Calculated properties

Within r2SCAN, RhRu3Hf4 (I4/mmm) is found to have an energy above the hull (EAH) of 27 meV atom⁻¹, a cohesive energy per atom of 7.08 eV/atom, a density of states at the Fermi level of 0.49 per eV per atom, an unrenormalised electronic heat capacity coefficient of 9.20 mJ/(mol K²), a theoretical density of 13.73 g/cm3 and an energy of formation including the spin-orbit interaction of -0.868 eV/atom.

Within PBEsol+DMFT at 600 K with a fixed double counting, paramagnetic, Ru3LuB2 (P6/mmm) (double counting: fixed, kelvin: 600) is found to have a DMFT spectral gap in the paramagnetic state of 0.0 eV, a DMFT quasiparticle mass enhancement m*/m_b of 1.20, a linear specific-heat coefficient γ (DMFT, per f.u.) of 9.4 mJ/(mol K²), a largest long-time local moment (z component, paramagnetic DMFT) of 0.10 Bohr magnetons and a maximum root-mean-square z component of the instantaneous local moment in DMFT of 1.52 Bohr magnetons. As measured, Ru3LuB2 (P6/mmm) has a band gap of 0 eV (a metal, no gap) and a Sommerfeld coefficient of 15.18 mJ/(mol K²) (from the normal state's specific heat, on a polycrystal).

Within r2SCAN+rVV10, CrInTe2 (R3m) is found to have an energy above the hull (EAH) of 62 meV atom⁻¹, a cohesive energy per atom of 3.21 eV/atom, a density of states at the Fermi level of 0.24 per eV per atom, an unrenormalised electronic heat capacity coefficient of 2.28 mJ/(mol K²), a theoretical density of 6.45 g/cm3 and an energy of formation including the spin-orbit interaction of -0.350 eV/atom.

Within r2SCAN, ordered Ba0.5Sr0.5MgIn (P-3m1) is found to have an energy above the hull (EAH) of 35 meV atom⁻¹, a cohesive energy per atom of 2.41 eV/atom, a density of states at the Fermi level of 0.45 per eV per atom, an unrenormalised electronic heat capacity coefficient of 3.15 mJ/(mol K²) and a theoretical density of 4.23 g/cm3.

Within PBEsol+DMFT, Ni5Ir (C2/m) (uniaxial ε_[001] = +1.6%, ε_⊥ = 0) is found to have a Sommerfeld coefficient γ of 45.438 mJ/(mol K²).

Ga2SrAs2O7 (R32) was studied in r2SCAN, where its vibrational contribution to the entropy at 50 K equals 34 J/(mol K), its vibrational contribution to the entropy at 100 K equals 95 J/(mol K), its vibrational contribution to the entropy at 200 K equals 200 J/(mol K), its vibrational contribution to the entropy at 298 K equals 283 J/(mol K), its vibrational contribution to the entropy at 600 K equals 462 J/(mol K) and its vibrational contribution to the entropy at 1000 K equals 607 J/(mol K).

Within r2SCAN+rVV10, IrLa6Sb2 (P-62m) is found to have an energy above the hull (EAH) of 53 meV atom⁻¹, a cohesive energy per atom of 5.19 eV/atom, a density of states at the Fermi level of 0.85 per eV per atom, an unrenormalised electronic heat capacity coefficient of 18.09 mJ/(mol K²), a theoretical density of 7.55 g/cm3 and an energy of formation including the spin-orbit interaction of -0.908 eV/atom.

CrWV2 (Fm-3m) was studied in r2SCAN, where its energy above the hull (EAH) equals 65 meV atom⁻¹, its cohesive energy per atom equals 5.18 eV/atom, its density of states at the Fermi level equals 0.70 per eV per atom, its unrenormalised electronic heat capacity coefficient equals 6.60 mJ/(mol K²), its theoretical density equals 10.25 g/cm3 and its energy of formation including the spin-orbit interaction equals 0.027 eV/atom.

AlZn3Pt4Ca2 (P-4m2) was studied in r2SCAN, where its energy above the hull (EAH) equals 45 meV atom⁻¹, its cohesive energy per atom equals 4.34 eV/atom, its density of states at the Fermi level equals 0.32 per eV per atom, its unrenormalised electronic heat capacity coefficient equals 7.5 mJ/(mol K²), its theoretical density equals 9.77 g/cm3 and its energy of formation including the spin-orbit interaction equals -0.817 eV/atom.

Mo3Nb (P4/mmm) was studied in PET-OMAD-S (machine-learned potential), where its lowest optical phonon frequency at Γ (imaginary shown as negative) equals 164.2 cm^-1, its isotropically averaged linear thermal expansion coefficient (TEC) at room temperature equals 5.426 ppm/K, its basal-plane linear expansion coefficient α_⊥ at room temperature equals 5.460 ppm/K, its α_c at room temperature equals 5.357 ppm/K, its mean Gruneisen parameter ⟨γ⟩ (300 K) equals 1.552 and its Cp (300 K) equals 93.60 J/(mol K).

Within r2SCAN, Cs3B12H12Br (R-3m) is found to have a constant-volume heat capacity at 50 K of 106 J/(mol K), a constant-volume heat capacity at 100 K of 137 J/(mol K), a constant-volume heat capacity at 200 K of 202 J/(mol K), a constant-volume heat capacity at 298 K of 297 J/(mol K), a constant-volume heat capacity at 600 K of 484 J/(mol K) and a constant-volume heat capacity at 1000 K of 585 J/(mol K).

TiPtPd2 (P4/mmm) was studied in PBEsol+DMFT, where its Sommerfeld coefficient γ equals 2.468 mJ/(mol K²).

Within r2SCAN, Ag2BaS2 (I4/mmm) is found to have a constant-volume heat capacity at 50 K of 62.0 J/(mol K), a constant-volume heat capacity at 100 K of 96.0 J/(mol K), a constant-volume heat capacity at 200 K of 115.5 J/(mol K), a constant-volume heat capacity at 298 K of 120.5 J/(mol K), a constant-volume heat capacity at 600 K of 123.5 J/(mol K) and a constant-volume heat capacity at 1000 K of 124.5 J/(mol K).

Within PBEsol+DMFT, vanadium diselenide (VSe2) (R3m) is found to have a Sommerfeld coefficient γ of 14.325 mJ/(mol K²).

Within PBEsol+DMFT, RuCa2N2 (I4/mmm) is found to have a Sommerfeld coefficient γ of 12.805 mJ/(mol K²).

Within r2SCAN, ordered BaIn2Sn1.5Ge0.5 (P-4m2) is found to have an energy above the hull (EAH) of 42 meV atom⁻¹, a cohesive energy per atom of 3.16 eV/atom, a density of states at the Fermi level of 0.34 per eV per atom, an unrenormalised electronic heat capacity coefficient of 3.95 mJ/(mol K²), a theoretical density of 6.31 g/cm3 and an energy of formation including the spin-orbit interaction of -0.426 eV/atom.

Within r2SCAN, In6Pt3Sr (P21/m) is found to have an energy above the hull (EAH) of 63 meV atom⁻¹, a cohesive energy per atom of 3.94 eV/atom, a density of states at the Fermi level of 0.42 per eV per atom, an unrenormalised electronic heat capacity coefficient of 10.0 mJ/(mol K²), a theoretical density of 9.67 g/cm3 and an energy of formation including the spin-orbit interaction of -0.604 eV/atom.

Within r2SCAN, Zn4Sc3Si2 (P-62m) is found to have an energy above the hull (EAH) of 0.0 meV atom⁻¹, a cohesive energy per atom of 3.64 eV/atom, a density of states at the Fermi level of 0.32 per eV per atom, an unrenormalised electronic heat capacity coefficient of 6.84 mJ/(mol K²) and a theoretical density of 5.09 g/cm3.

ScRu2P2 (I4/mmm) was studied in PBEsol+DMFT, where its Sommerfeld coefficient γ equals 4.675 mJ/(mol K²).

Within PBEsol+DMFT, MoTa4 (I4/mmm) is found to have a Sommerfeld coefficient γ of 13.630 mJ/(mol K²).

Within r2SCAN, IrSnCa2O6 (P21/c) is found to have a vibrational contribution to the entropy at 50 K of 9 J/(mol K), a vibrational contribution to the entropy at 100 K of 44 J/(mol K), a vibrational contribution to the entropy at 200 K of 126 J/(mol K), a vibrational contribution to the entropy at 298 K of 197 J/(mol K), a vibrational contribution to the entropy at 600 K of 350 J/(mol K) and a vibrational contribution to the entropy at 1000 K of 472 J/(mol K).

VMoB3 (Cmcm) was studied in r2SCAN, where its energy above the hull (EAH) equals 16 meV atom⁻¹, its cohesive energy per atom equals 6.43 eV/atom, its density of states at the Fermi level equals 0.38 per eV per atom, its unrenormalised electronic heat capacity coefficient equals 4.50 mJ/(mol K²) and its theoretical density equals 6.76 g/cm3.

AlAg4Mg3 (R-3m) was studied in r2SCAN, where its energy above the hull (EAH) equals 3 meV atom⁻¹, its cohesive energy per atom equals 2.71 eV/atom, its density of states at the Fermi level equals 0.23 per eV per atom, its unrenormalised electronic heat capacity coefficient equals 4.40 mJ/(mol K²) and its theoretical density equals 6.34 g/cm3.

Within r2SCAN+rVV10, amorphous Ge25As10Se65 (remark: a learned potential made the glass) is found to have a vibrational entropy at room temperature of 4.82 k_B per atom and a zero-point energy of 28.4 meV atom⁻¹.